DFT results

[WC] Cu3RbSSe in #156: mean atomic volume = 24.2 Å^3/atom
[r2SCAN+rVV10] SbAsTe3 in Pnma: mean atomic volume = 32.2 Å^3/atom
[vdW-DF2] NiO4S in #63: mean atomic volume = 11.5 Å^3/atom; vs experiment: volume = 10.68 Å³/atom (diffraction)
[r2SCAN] Ag5Cu3O16P4 in #15: mean atomic volume = 12.3 Å^3/atom
[MACE-MPA-0+D3(BJ) (machine-learned potential)] Br2ClRb3 in #164: mean atomic volume = 38.4 Å^3/atom
[HSEsol+SOC] HfPt2Zn in P4/mmm: mean atomic volume = 15.7 Å^3/atom
[r2SCAN] Fe8Nb3Y in #156: mean atomic volume = 14.4 Å^3/atom
[LDA] ZrSe2 in R-3m, at 3 GPa: mean atomic volume = 23.2 Å^3/atom
[SevenNet-0 (machine-learned potential)] Ni4PtRh5 in #156, ε_[0001] = -3.6%, uniaxial: mean atomic volume = 13.1 Å^3/atom
[PBEsol] Cu2GeSTe3Zn in #8, ε_[010] = +1.2%, uniaxial: mean atomic volume = 24.4 Å^3/atom
[r2SCAN] Ca2PdPt4Sb3 in #115: mean atomic volume = 21.4 Å^3/atom
[PET-OMat-S (machine-learned potential)] Ba2CaSb2 in #164: mean atomic volume = 41.8 Å^3/atom
[r2SCAN] GeMo2Ni2Si3 in #99: mean atomic volume = 12.9 Å^3/atom
[rVV10] TaWMo2S8 in P3m1, +1.5% biaxial strain in the (0001) plane: mean atomic volume = 19.4 Å^3/atom
[r2SCAN] B6C6CaLi3 in #162: mean atomic volume = 9.5 Å^3/atom
[revPBE+D3] LaPt in #63: mean atomic volume = 24.2 Å^3/atom
[r2SCAN+U] AcFeO6Sb in #163: mean atomic volume = 14.1 Å^3/atom
[r2SCANh] sursassite (Al3H3Mn2O14Si3): mean atomic volume = 9.0 Å^3/atom; vs experiment: volume = 9.33 Å³/atom (diffraction)
[PBEsol] GaInS2 in #140: mean atomic volume = 22.3 Å^3/atom
[r2SCAN+U] CuF6InRb in #74: mean atomic volume = 16.9 Å^3/atom
[r2SCAN] Al2Ni13 in #2: mean atomic volume = 10.8 Å^3/atom
[r2SCAN] Au2Pd7 in #162: mean atomic volume = 15.7 Å^3/atom
[r2SCAN+U] Tb2Co(SO4)2(TeO3)2 in P-1: mean atomic volume = 13.7 Å^3/atom
[HSE06] Hg2MgS3 in #9: mean atomic volume = 24.8 Å^3/atom